First-principles data

r2SCAN gives AlB2-type ScB2 (P6/mmm) (under 3 GPa) a resistivity ρ at 300 K of 8.3 uOhm cm. Experimentally, ScB2 (P6/mmm) at ambient pressure has a resistivity of 55 μΩ cm.
r2SCAN predicts that Ba4LiSb3O12 (Im-3m) has a computed bandgap of 2.48 eV.
HSE06 gives Ba2HfO4 (I4/mmm) a computed bandgap of 4.85 eV.
PBEsol gives CrB-type NiB (+1% equibiaxial strain in (001)) a resistivity ρ at 300 K of 10.4 uOhm cm. In experiments on unstrained NiB (Cmcm), the resistivity is 50 μΩ cm (295 K).
HSE06 gives Be2SrN2 (I4/mcm) a computed bandgap of 3.14 eV.
LDA predicts that a sheet of 1T-Sc2CCl2 (P-3m1) (2 layers) has a cleaving energy of 0.11 J m⁻².
r2SCAN gives Zn-doped GaAs (10^17.65 cm⁻³) grown at 500 °C with an anion share of 1 a log10 of the hole concentration in cm⁻³ of 17.59, an acceptor level above the valence band maximum of 0.0222 eV, a log₁₀ of the solute saturation concentration in cm⁻³ of 19.65 and a chemical-potential supersaturation of -0.631 eV.
HSE06 under pressure (with r2SCAN's cells and pressures) gives YLi3O3 (Pm-3m) a derivative of the minimum direct HSE06 bandgap with respect to ln V of 0.52 eV.
r2SCAN+rVV10 predicts that NaAs4O6Cl (C2/m) has a frequency of the lowest Γ-point optical mode of 19 1/cm and a frequency of the highest optical mode at the Γ point (LO–TO splitting included) of 814 1/cm.
PBE gives K2SiH7 (R-3m) an E_form of -0.14 eV/atom.
r2SCAN+U predicts that Re3MnLiO12 (P1) has an E_form of -1.99 eV/atom.
PET-OMAD-S (machine-learned potential) predicts that rock salt LiF (under 12 GPa) has a volume per atom of 7.1 Å³/atom. In the lab, LiF (Fm-3m) at ambient pressure shows a volume of 8.17 Å³/atom (diffraction).
r2SCAN gives PtCu3H (Pm-3m) a magnetization M of 0.00 μB per atom.
r2SCAN+rVV10 gives Pt7Y6Ca4Si3 (Amm2) an E_form of -1.04 eV/atom.
r2SCAN gives NbTiN2 (P-3m1) a DOS within ~0.2 eV of EF of 0.350 states/eV per atom, a GH of 166.5 GPa, a Young's modulus (Voigt–Reuss–Hill average) of 423.8 GPa, a c11 of 590.0 GPa, a c12 of 192.2 GPa and a c13 of 143.1 GPa.
r2SCAN+U predicts that LiAg2CoF6 (Fm-3m) (no spin) has an E_form of -1.98 eV/atom.